{"compound": "CuVTe2", "space_group": "P21/m", "method": "r²SCAN", "volume scaling exponent of the magnetic moment": 0.54, "inverse volume compressibility [GPa]": 55.0}
{"compound": "(310) Li3TaSe4 surface", "space_group": "I-43m", "method": "r²SCAN", "surface formation energy [J/m^2]": 0.27}
{"compound": "Ba2SeF2", "space_group": "I4/mmm", "system": "at 600 K", "method": "r2SCAN+rVV10", "phonon frequency at 50% of cumulative κ_lat (grain size 100 nm) [cm^-1]": 66, "phonon frequency at 90% of cumulative κ_lat (grain size 100 nm) [cm^-1]": 237}
{"compound": "MgTeSe4", "space_group": "P2/c", "method": "PET-OMat-S (machine-learned potential)", "frequency of the lowest Γ-point optical mode (negative values denote imaginary frequencies) [cm^-1]": 37.24}
{"compound": "YAgMgTe3", "space_group": "P21/m", "method": "r2SCAN + spin-orbit coupling", "remark": "The undoped crystal's own electrons and holes change the coefficient by 10 μV/K or more up to 10¹⁸ per cm³ at 600 K and up to 10¹⁹ at 900 K, and the second set's often at heavier doping and lower temperature too. Those values, of which some even have their sign reversed, hang on the gap, and on giving electrons and holes the same relaxation time. r2SCAN usually makes a gap too narrow. HSE06 gives these bands a gap of 0.89 eV", "S (undoped, 300 K) [μV/K]": -212, "S (undoped, 600 K) [μV/K]": -220, "S (undoped, 900 K) [μV/K]": -200}
{"compound": "fluorite cadmium fluoride", "measured": "highest zone-centre phonon 315 cm⁻¹ (300 K, Raman scattering)", "method": "DFT-LDA", "remark": "without LO-TO splitting", "highest optical phonon frequency at Γ [cm^-1]": 322}
{"compound": "La2YInO6", "space_group": "P21/c", "method": "r2SCAN shifted to the HSE06 gap", "threshold energy for direct absorption of 1 per micrometer [eV]": 6.06, "calculated absorption onset energy minus bandgap [eV]": 0.37, "threshold energy for direct absorption of 10 per micrometer [eV]": 6.27, "absorption coefficient at 589 nm from direct transitions [per μm]": 0.00, "ideal solar cell efficiency η (thickness L = 0.5 μm, direct absorption) [%]": 0.0}
{"compound": "K2ZnI2Br2", "space_group": "Ama2", "method": "r2SCAN+rVV10", "absolute value of the nuclear quadrupole coupling constant of iodine [MHz]": 514, "max. NQR freq. (I) [MHz]": 154}